DFT results

Within rVV10, KPb2Cl5 in P21/c is found to have an orientation-averaged shear modulus G of 12.2 GPa, an aggregate Young's modulus of 32.1 GPa, an orientation-averaged Poisson's ratio of 0.314, an elastic tensor component C11 of 46.9 GPa, an elastic tensor component C12 of 23.9 GPa and an elastic tensor component C13 of 23.6 GPa. Experimentally, it has a shear modulus of 14.3 GPa (monoclinic, G66 component) and a Young's modulus of 29.9 GPa (single crystal, E1, along axis 1, approximate).
rocksalt LiI was studied in BLYP, where its orientation-averaged shear modulus G equals 8.27 GPa, its aggregate Young's modulus equals 21.3 GPa, its orientation-averaged Poisson's ratio equals 0.288, its elastic tensor component C11 equals 22.1 GPa, its elastic tensor component C12 equals 14.1 GPa and its elastic tensor component C13 equals 14.1 GPa. When LiI (Fm-3m) is measured, the shear modulus is 10.89 GPa (NaCl structure, polycrystal, 298 K, Voigt-Reuss-Hill average of single-crystal constants, from single-crystal elastic constants), the Young's modulus is 27.45 GPa (NaCl structure, polycrystal, 298 K, Voigt-Reuss-Hill average of single-crystal constants, from single-crystal elastic constants), the Poisson's ratio is 0.264 (single crystal, 300 K), the C11 is 29.07 GPa (NaCl structure, single crystal, 298 K, adiabatic, ultrasonic) and the C12 is 14 GPa (single crystal, 298 K).
Within r²SCAN, trippkeite (CuAs2O4) is found to have an orientation-averaged shear modulus G of 17.2 GPa, an aggregate Young's modulus of 44.3 GPa, an orientation-averaged Poisson's ratio of 0.286, an elastic tensor component C11 of 34.8 GPa, an elastic tensor component C12 of 26.7 GPa and an elastic tensor component C13 of 17.2 GPa.
Within LAK, NaCl-type KI is found to have an orientation-averaged shear modulus G of 7.33 GPa, an aggregate Young's modulus of 18.9 GPa, an orientation-averaged Poisson's ratio of 0.289, an elastic tensor component C11 of 36.5 GPa, an elastic tensor component C12 of 4.2 GPa and an elastic tensor component C13 of 4.2 GPa. When it is measured, the shear modulus is 6.21 GPa, the Young's modulus is 14 GPa, the Poisson's ratio is 0.29 (NaCl structure, polycrystal, 298 K, Voigt-Reuss-Hill average of single-crystal constants, from single-crystal elastic constants), the C11 is 27.4 GPa (cubic, single crystal, 298 K) and the C12 is 4.3 GPa (cubic, single crystal, 298 K).